Simulation summary

amorphous Ge69Bi24Al7 oxide by r2SCAN with HSE06's shift (remark: a learned potential made the glass) -> theoretical Tauc gap 4.472 eV, optical constant n at 633 nm 1.890
Ni$_6$SnSb (P4/mmm), Sn-119 Moessbauer spectrometry by r²SCAN -> isomer shift at Sn nuclei (CaSnO$_3$ or SnO$_2$ standard) 1.38 mm/s, tin quadrupole splitting Δ 0.01 mm/s, zz component of the Sn electric-field-gradient tensor in its principal axis system -0.167 ×10²¹ V/m², EFG asymmetry parameter η at the Sn site 0.00
Sr$_6$PS$_2$Br$_3$ (C2/m) by r2SCAN+rVV10 -> Bader partial charge averaged over Sr sites 1.40 e, Bader partial charge averaged over P sites -2.16 e, Bader partial charge averaged over S sites -1.66 e, Bader partial charge averaged over Br sites -0.98 e
K2Pt (Fm-3m) by r²SCAN -> E$_{hull}$ 139 meV per atom, energy of cohesion 2.49 eV atom⁻¹, density ρ 4.22 g cm⁻³, heat of formation with spin-orbit effects included 0.045 eV atom⁻¹
TiTa$_2$O$_6$ (P4$_2$/mnm) by r²SCAN -> Ti-site μ$_{spin}$ magnitude (incl. SOC) 0.89 μ_B
GdV0.25Cr0.75O3 (Pnma), random alloy by r2SCAN+U -> energy of mixing 1.7 meV per atom, interaction parameter Ω 0.044 eV per shared site, net magnetic spin moment μ$_{spin}$ 0.00 μB/atom, density ρ 7.58 g cm⁻³, unit-cell volume increase over the Vegard value -0.1 %
(001) Fe<sub>2</sub>USi<sub>2</sub> surface (No. 139), outermost layer U, subsurface Si by r²SCAN -> E$_{vac}$ − E$_F$ 2.23 eV
Cl2 Mn1 O3 W1 (Cmcm) by r2SCAN+U -> E$_{hull}$ 69 meV per atom, density ρ 4.69 g cm⁻³
Ag$_3$SeS (C2/m) by r²SCAN -> free-carrier plasma energy without interband screening 2.62 eV, smallest principal value of unscreened ħω_p 1.07 eV, energy of the lowest plasmon mode 11.56 eV, solar energy absorption of an opaque layer 69 %, T$_{vis}$ of a 10 nm film 79 %, hyperbolic bandwidth 0.00 eV
Li$_3$RhH$_4$ (Cmcm), holes in the valence band by r2SCAN + spin-orbit coupling (remark: The undoped crystal's own electrons and holes change the coefficient by 10 μV/K or more up to 10¹⁹ per cm³ at 600 K and up to 10²⁰ at 900 K, and the second set's often at heavier doping and lower temperature too. Those values, of which some even have their sign reversed, hang on the gap, and on giving electrons and holes the same relaxation time. r2SCAN usually makes a gap too narrow. HSE06 gives these bands a gap of 1.00 eV) -> 300 K Seebeck coefficient when doped to 1e+18 carriers per cubic centimeter 676 μV K⁻¹, 300 K Seebeck coefficient when doped to 1e+19 carriers per cubic centimeter 478 μV K⁻¹, 300 K Seebeck coefficient when doped to 1e+20 carriers per cubic centimeter 281 μV K⁻¹, 300 K Seebeck coefficient when doped to 1e+21 carriers per cubic centimeter 93 μV K⁻¹
SbTe$_2$ (Cmce) by r2SCAN+rVV10 -> stiffness matrix element C$_{44}$ 6.3 GPa, stiffness matrix element C$_{55}$ 15.6 GPa, stiffness matrix element C$_{66}$ 21.7 GPa
CaSnZnSb$_2$ (Cmc2$_1$) by PBEsol -> wavenumber of the lowest-lying optical phonon at the Brillouin zone centre (negative if imaginary) 40.67 cm^-1
TiO2 (P-3m1) by B3LYP -> formation enthalpy -3.20 eV atom⁻¹ [observed: TiO2 (rutile, P42/mnm): formation enthalpy = -944.18 kJ/mol, or -3.2619 eV/atom (298 K)]
CuNiGaF$_6$ (P$\bar{3}$1c) by r2SCAN+U -> critical temperature for antiferromagnetic order 0.55 K, T$_{MF}$ 0.91 K, Curie-Weiss temperature θ$_{CW}$ -1.0 K, spin-wave bandwidth 0.25 meV, maximum magnon velocity v$_{max}$ 0.17 km/s, minimum spin-wave velocity 0.05 km/s
La$_6$RuRhPt$_2$ (R3) by r²SCAN -> bulk modulus 42 GPa
monoclinic zinc tungsten oxide by Boltzmann equation in the hybrid HSE06 -> fraction of the lattice thermal conductivity due to wave-like tunneling at 300 K with the HSE06 hybrid functional 10 %, max-to-min anisotropy ratio of the phonon thermal conductivity at 300 K from HSE06 BTE calculations 2.85, lattice thermal conductivity along the least conductive direction at 300 K (BTE, HSE06) 1.94 W/(m·K), mode-averaged phonon linewidth normalized by frequency at 300 K with the HSE06 hybrid functional 2.9 %, average κ$_L$ at 300 K (HSE06, BTE) 3.65 W/(m·K) [observed: thermal conductivity = 4.76 W/(m K) (along a, 300 K, steady-state longitudinal heat flow)]